Computed values

[r²SCAN] CeRh2B2C (I4/mmm): ΔE_f = -0.69 eV/atom
[r²SCAN+rVV10] orthorhombic BeCdO2 (Pna2_1): m*_DOS,e = 0.34 m0, smallest principal value of the conduction-band effective mass tensor = 0.31 m0, m*_e along the heaviest axis = 0.38 m0, vertical energy gap from the conduction band edge to the next band up = 3.42 eV, hole DOS mass = 4.16 m0, minimum eigenvalue of the hole effective-mass tensor = 0.96 m0
[r²SCAN] half-Heusler CuMgSn: ρ = 5.33 g/cm^3, atomisation energy per atom = 2.86 eV/atom, Fermi-level density of states = 0.388 per eV per atom
[HSE06+D3] ThNBr (P4/nmm): V/N = 20.1 Å³ per atom
[r²SCAN+rVV10] CaMnF5 (C2/c): largest atomic magnetic moment = 3.20 μB, saturation magnetic polarisation J_s = 0.00 T, energy advantage of parallel spin alignment over the best alternative arrangement = -28 meV per magnetic atom
[EAM (force field)] tetragonal TaW (P4/mmm), 3/3 superlattice: V/N = 16.8 Å³ per atom
[r²SCAN+rVV10] triclinic AlBaI7Mg (P1): V/N = 43.9 Å³ per atom
[GGA-PBEsol] cubic Mo2RuW (Fm-3m): ΔE_f = 0.20 eV/atom
[r²SCAN] cubic O6Sr2TiZr (Fm-3m): static ε_r = 176.8
[r²SCAN] rhombohedral Na2PPt (R3m): line resistivity at 8 nm linewidth and 300 K (square cross-section, r2SCAN) = 28.4 μΩ·cm
[GGA-PBEsol] AlB2N2P (I-4m2) (remark: doubtful): mean high-frequency relative permittivity = 7.382, isotropically averaged refractive index n(λ → ∞) = 2.717
[r²SCAN+rVV10] rhombohedral MgO6PbTi2 (R-3): V/N = 12.8 Å³ per atom
[r²SCAN+rVV10] orthorhombic CaF2 (Pnma): ρ = 3.58 g/cm^3, energy relative to competing phases = 24 meV atom⁻¹, atomisation energy per atom = 5.59 eV/atom; vs lab value: CaF2 (Fm-3m): density = 3.18 g/cm³ (natural), cohesive energy = 370 kcal/mol, or 5.35 eV per atom
[r²SCAN] monoclinic H2NaO2Rb (Pm): theoretical direct gap E_g,dir = 3.161 eV
[r²SCAN+rVV10] TlC4F (P1): compression modulus = 79 GPa
[PET-OMat-S (machine-learned potential)] tetragonal ordered In0.25Al0.75P (P-4m2): ΔE_f = -0.52 eV/atom
[r²SCAN+U] ReO3-type F3Fe (Pm-3m): largest atomic magnetic moment = 4.08 μB, saturation magnetic polarisation J_s = 0.00 T, energy advantage of parallel spin alignment over the best alternative arrangement = -175 meV per magnetic atom; vs lab value: F3Fe (Fd-3m): ordered moment = 3.32 μB (for Fe, by neutron scattering); F3Fe (R-3c): saturation magnetisation = 0.004 T (300 K)
[r²SCAN+rVV10] tetragonal F4MgTl2 (I4/mmm): total magnetic moment per atom = 0.00 μ_B/atom
[r²SCAN] orthorhombic Ag2Cs2S4Sn (Pccm): ρ = 4.44 g/cm^3, energy relative to competing phases = 8 meV atom⁻¹, atomisation energy per atom = 3.26 eV/atom; vs lab value: Ag2Cs2S4Sn (orthorhombic): density = 4.796 g/cm³ (calculated from X-ray cell)
[PET-OMat-S (machine-learned potential)] hexagonal GeSnSr (P-6m2): V/N = 30.5 Å³ per atom
[DD-RSH-CAM with spin-orbit coupling] tetragonal Br8PaY (I-4): theoretical E_g^dir − E_g (DD-RSH-CAM) = 0.00 eV
[HSE] tetragonal AlGaPd2Ta2 (P-4m2): theoretical direct band gap = 0.67 eV, ρ = 10.40 g/cm^3, energy relative to competing phases = 313 meV atom⁻¹
[GGA-PBEsol] tetragonal C2NbSi (P-4m2): lowest optical-branch frequency at the BZ center (negative for an imaginary mode) = 188.3 cm⁻¹
[r²SCAN+rVV10] α-GeMg2O4: ΔE_f = -2.60 eV/atom